Net moment, by material and method

### UCuAs2 (P4/nmm)
| source | value | notes |
|---|---|---|
| experiment | 0.3175 μB | saturation moment per atom, single crystal, magnetisation |
| LDA | 0.512 μB/atom | calculated |
| GGA-PBEsol | 0.525 μB/atom | calculated |
| PBEsol+SOC | 0.415 μB/atom | calculated |
| HSE06 | 0.549 μB/atom | calculated |
| r²SCAN | 0.585 μB/atom | calculated |

### Fe3Se4 (C2/m)
| source | value | notes |
|---|---|---|
| experiment | 0.1286 μB | saturation moment per atom, powder, experimental value quoted from Lambert-Andron 1969 |
| experiment | 0.09857 μB | saturation moment per atom, experimental value quoted from Adachi 1961 |
| experiment | 0.0986 μB | saturation moment per atom, ordered NiAs type |
| experiment | 0.1671 μB | saturation moment per atom, powder, experimental value quoted from Tewari 2020 |
| GGA-PBEsol | 0.421 μB/atom | calculated |
| r²SCAN | 0 μB/atom | calculated |
| WC | 0.412 μB/atom | calculated |
| GGA-PBE | 0.482 μB/atom | calculated |
| LAK | 0.682 μB/atom | calculated |

### hcp Gd (P63/mmc)
| source | value | notes |
|---|---|---|
| experiment | 7.63 μB | saturation moment per atom, hcp |
| experiment | 7.55 μB | saturation moment per atom, bulk |
| experiment | 7.5 μB | saturation moment per atom, printed per Gd atom |
| LDA | 7.385 μB/atom | calculated |
| HSE06+D3 | 7.88 μB/atom | calculated |
| r²SCAN | 7.93 μB/atom | calculated |
| HSE06 | 7.83 μB/atom | calculated |
| GGA-PBE | 7.679 μB/atom | calculated |

### CeSi (Pnma)
| source | value | notes |
|---|---|---|
| experiment | 0.875 μB | saturation moment per atom, orthorhombic FeB-type, single crystal |
| LDA | 0.145 μB/atom | calculated |
| r²SCAN | 0.73 μB/atom | calculated |
| GGA-PBEsol | 0.258 μB/atom | calculated |
| HSE06 | 0.76 μB/atom | calculated |
| r²SCAN0 | 0.85 μB/atom | calculated |

### A-site-ordered perovskite YCu3Mn4O12
| source | value | notes |
|---|---|---|
| experiment | 0.47 μB | saturation moment per atom, distorted perovskite, NaMn7O12 type, 4.2 K, magnetisation isotherms |
| r²SCAN+U | 0.5 μB/atom | calculated |
| r²SCAN | 0.5 μB/atom | calculated |

### inverse Heusler Fe2CoSi (F-43m)
| source | value | notes |
|---|---|---|
| experiment | 1.22 μB | saturation moment per atom, polycrystal, 5 K, SQUID magnetometry at 5 T |
| experiment | 1.248 μB | saturation moment per atom, inverse Heusler Xa (Hg2CuTi type) |
| experiment | 1.3 μB | saturation moment per atom, polycrystal, 1.8 K, SQUID magnetometry |
| r²SCAN | 1.312 μB/atom | calculated |
| LDA | 1.183 μB/atom | calculated |
| GGA-PBEsol | 1.217 μB/atom | calculated |
| HSE06 | 1.525 μB/atom | calculated |
| AM05 | 1.205 μB/atom | calculated |

### 6H-TlNiF3
| source | value | notes |
|---|---|---|
| experiment | 0.084 μB | saturation moment per atom, 6H, 77 K |
| r²SCAN | 0.134 μB/atom | calculated |
| r²SCAN+U | 0.134 μB/atom | calculated |

### antiferrodistortive EuTiO3
| source | value | notes |
|---|---|---|
| experiment | 1.346 μB | saturation moment per atom, perovskite, slightly tetragonal at low temperature, powder, SQUID magnetometry |
| experiment | 1.386 μB | saturation moment per atom, powder, in a saturating field, 1.3 K, saturation magnetisation above 1.4 T |
| GGA-PBEsol | 1.361 μB/atom | calculated |
| HSE06 | 0 μB/atom | calculated |
| GGA-PBE | 0 μB/atom | calculated |
| LDA | 1.357 μB/atom | calculated |
| r²SCAN | 0 μB/atom | calculated |

### CdI2-type FeBr2
| source | value | notes |
|---|---|---|
| experiment | 1.416 μB | saturation moment per atom, in a saturating field, 4.2 K, magnetization above the metamagnetic transition at 3.15 T |
| LDA | 1.333 μB/atom | calculated |
| GGA-PBE | 1.333 μB/atom | calculated |
| r²SCAN | 1.333 μB/atom | calculated |
| GGA-PBEsol | 1.333 μB/atom | calculated |
| HSE06 | 1.333 μB/atom | calculated |

### Fe3Ge (P63/mmc)
| source | value | notes |
|---|---|---|
| experiment | 1.43 μB | saturation moment per atom, Ni3Sn type |
| LDA | 0.97 μB/atom | calculated |

### EuNi5As3 (Cmcm)
| source | value | notes |
|---|---|---|
| experiment | 0.82 μB | saturation moment per atom, orthorhombic LaCo5P3-type, in a saturating field, isothermal magnetisation |
| experiment | 0.81 μB | saturation moment per atom, orthorhombic LaCo5P3-type, in a saturating field, isothermal magnetisation |
| r²SCAN | 0 μB/atom | calculated |
| PBE+U | 0.782 μB/atom | calculated |

### GdMn6Sn6 (P6/mmm)
| source | value | notes |
|---|---|---|
| experiment | 0.4692 μB | saturation moment per atom, magnetization |
| experiment | 0.4538 μB | saturation moment per atom, 4.2 K, high-field free-powder magnetisation |
| PBE+U | 0.446 μB/atom | calculated |